According to BEEF-vdW, CaCs2Cl4 (space group No. 139) has a volume of 38 Å³ per atom.

According to r²SCAN, the (10-11) surface of BaAg6F12 (space group R-3m) (ending in half a plane of BaF2 over F, from the bulk band edges) has a surface ionization energy of 6.0 eV.

According to MS2, Cr2O (space group No. 164) (remark: not the ground state; doubtful) has a volume of 9 Å³ per atom.

According to r²SCAN, Hf2BN (space group No. 63) has a formation energy of -1.3 eV per atom.

At the r²SCAN level, Nb2Se (space group No. 12) (600 K) shows a cubic forces at classical thermal displacements percent of harmonic of 22, a four phonon percent of heat carrying phonons scattering of 8 and a tunnelling percent of conductivity of 5.

At the r²SCAN level, SnTiAu2 (space group No. 123) shows a reflectance (450 nm) of 52 %, a reflectance (550 nm) of 54 %, a reflectance (633 nm) of 52 % and a reflectance (650 nm) of 52 %.

According to GGA-PBEsol, InTi2LuC (space group No. 123) (lattice fixed to that of ScTi2InC) has a lowest optical phonon at the zone centre (negative if imaginary) of 118.4 cm⁻¹.

At the r²SCAN level, K2Zn3F8 (space group C2/m) shows a distance to the next valence band of 0.24 eV.

At the MS-PBEl level, the (110) surface plane of W4Ti (space group No. 87) (19.9 Å thick layer) shows a work function of 4.0 eV.

At the GGA-PBEsol level, TiFe2Pb (space group Fm-3m) shows a density of states within about 0.2 eV of the Fermi level of 0.402 states/eV per atom, a mean Fermi velocity of 1.594 10⁵ m/s, a shear modulus (Hill average) of 91.02 GPa, a Young's modulus (Hill average) of 235.6 GPa, an elastic constant C11 of 306.2 GPa and an elastic constant C12 of 132.9 GPa.

According to r²SCAN, Pd3CoTi4 (space group No. 123) has an elastic constant (C11) of 233 GPa, an elastic constant (C12) of 84.2 GPa, an elastic constant (C13) of 148 GPa, an elastic constant (C33) of 231 GPa, an elastic constant (C44) of 72.6 GPa and an elastic constant (C66) of 40.8 GPa.

According to HSE, SnCu2BaS4 (space group No. 152) has a theoretical band gap of 1.6 eV. In experiments on SnCu2BaS4 (P3121), the band gap is 1.96 eV (powder, 295 K, diffuse reflectance).

According to r²SCAN, ThCr2Si2-type Ni2BaAs2 has a shear modulus of 29 GPa and a Young's modulus of 76 GPa.

At the r²SCAN level, AuHf3 (space group No. 223) shows a permittivity at 633 nm (ε1) of -9.9 and a permittivity at 633 nm (ε2) of 38.

At the r2SCAN with HSE06 band edges level, GaAs(001) covered by HfGa3 (remark: this method failed its lab check) shows an electron barrier of 0.67 eV and a hole barrier of 0.55 eV.

At the r2SCAN with HSE06 band edges level, Sn-site Sb in wurtz-kesterite SnZnLi2Se4 shows an emission width at 300 K (hole capture at charge 0) of 0.36 eV.

At the r2SCAN+U level, Ba2PaPuO6 (space group P21/c) shows an energy above hull of 0.0 meV/atom and a density of 8.06 g/cm³. When Ba2PaPuO6 (cubic, Fm-3m) is measured, the density is 8.34 g/cm³.

According to r²SCAN, Sb6O15S2 (space group No. 37) (remark: signs depend on the cell's orientation) has a piezoelectric stress coefficient (e15) of -0.38 C/m², a piezoelectric stress coefficient (e24) of -0.83 C/m², a piezoelectric stress coefficient (e31) of -0.54 C/m², a piezoelectric stress coefficient (e32) of -1.11 C/m² and a piezoelectric stress coefficient (e33) of -1.44 C/m².

According to r²SCAN, BiMg2Sc (space group No. 123) has a bulk modulus of 49 GPa.

According to r²SCAN, ScMgCuSe3 (space group No. 11) has a mean electron effective mass of 0.59 electron masses.

According to r²SCAN, Ir2S3 (space group No. 60) has a formation energy of -0.5 eV per atom. Measurements on it find a formation enthalpy of -234 kJ/mol.

According to r2SCAN+rVV10, CrTeSe (space group No. 11) has an elastic constant (C11) of 74.4 GPa, an elastic constant (C12) of 35.1 GPa, an elastic constant (C13) of 24.8 GPa, an elastic constant (C22) of 93.6 GPa, an elastic constant (C23) of 29.4 GPa and an elastic constant (C33) of 47.2 GPa.

At the r²SCAN level, SnCu2STe2 (space group No. 156) shows a lowest optical phonon at the zone centre (negative if imaginary) of -40.70 cm⁻¹.

According to r²SCAN, Co5TiSc2Si2 (space group No. 127) has a resistivity times mean free path along worst axis of 49.8 ×10⁻¹⁶ Ω m² and a spin polarisation of current of 100 %.